{"formula": "AlGaAs (Al content 62.5%)/AlGaAs (Al content 93.75%) heterojunction, pseudomorphic on GaAs(001)", "xc": "HSE06 with spin–orbit coupling", "conduction band discontinuity ΔE_c (positive if higher in the second layer) [eV]": -0.172, "valence band discontinuity ΔE_v (positive if higher in the first layer) [eV]": 0.185, "calculated band gap E_g of the first layer [eV]": 1.955, "calculated band gap E_g of the second layer [eV]": 1.968}
{"formula": "HgIn₂Te₃Se", "sg": "Cm, no. 8", "xc": "HSE12", "calculated E_g [eV]": 1.44}
{"formula": "Ba₃MgRuIrO₉", "sg": "P3̄m1, no. 164", "xc": "r2SCAN meta-GGA", "elastic modulus c11 [GPa]": 208, "elastic modulus c12 [GPa]": 75.3, "elastic modulus c13 [GPa]": 66.4, "elastic modulus c33 [GPa]": 216, "elastic modulus c44 [GPa]": 46.1, "elastic modulus c14 [GPa]": 1.8}
{"formula": "strontium titanate", "sg": "Imma, no. 74", "xc": "r2SCAN meta-GGA", "average electron effective mass [m_e]": 0.71, "observed": "SrTiO3 (Pm-3m): electron mass = 1.5 mₑ (a cyclotron mass, at a low temperature, by quantum oscillations, on electron-doped single crystals)"}
{"formula": "Mg₃SeS₂", "sg": "Immm, no. 71", "case": "Tm at the Mg position (Tm_Mg), Wyckoff 4i, x = 0, y = 0, z = 0.33, growth conditions giving the defect its lowest formation energy", "xc": "r2SCAN with HSE06 band edges", "remark": "further charges may be stable", "formation energy (E_F = E_g/2) [eV]": -0.68}
{"formula": "potassium ruthenium oxide K₃RuO₃", "sg": "Cmcm, no. 63", "xc": "r2SCAN meta-GGA", "elastic modulus c11 [GPa]": 53.5, "elastic modulus c12 [GPa]": 21.5, "elastic modulus c13 [GPa]": 19.9, "elastic modulus c22 [GPa]": 69.2, "elastic modulus c23 [GPa]": 18.0, "elastic modulus c33 [GPa]": 76.0}
{"formula": "NaLaVO4", "sg": "P4/nmm", "xc": "PET-OMat-S (machine-learned potential)", "remark": "not the ground state; without LO-TO splitting", "highest-frequency Γ mode without LO–TO splitting [cm⁻¹]": 888}
{"formula": "bismuth aluminum fluoride BiAlF₆", "sg": "R3̄, no. 148", "case": "external pressure of 8 GPa", "xc": "HSE06 hybrid DFT", "cell parameter a [Å]": 4.884, "cell length c [Å]": 13.93, "theoretical density [g/cc]": 6.059, "mean nearest-neighbour distance [Å]": 1.844, "shortest Bi–neighbor distance in the first coordination shell [Å]": 2.255, "longest Bi–X distance (X = first-shell neighbor) [Å]": 2.255}
{"formula": "sodium copper hydride Na₂CuH₃", "sg": "Cmce, no. 64", "case": "Cu-on-Na antisite (Cu_Na), Wyckoff site 8f, x = 0, y = 0.05, z = 0.15, chemical potentials fixed by the decomposition phases", "xc": "r2SCAN with HSE06 band edges", "formation energy (E_F = E_g/2) [eV]": 1.12}
{"formula": "Fe-Pd-Pt compound Fe₂Pd₅Pt₅", "sg": "C2/m, no. 12", "xc": "r2SCAN meta-GGA", "ΔH_f [eV/atom]": -0.19}
{"formula": "La-Ir-Ga compound La₃Ir₇Ga₂", "sg": "R3̄m, no. 166", "xc": "r2SCAN meta-GGA", "average imaginary part of the interband relative permittivity (800–2500 nm)": 55}
{"formula": "hafnium titanium telluride HfTi₂Te₆", "sg": "P3̄1m, no. 162", "case": "-3% isotropic strain within the (0001) plane", "xc": "MS-B86bl", "calculated E_g [eV]": 0.00}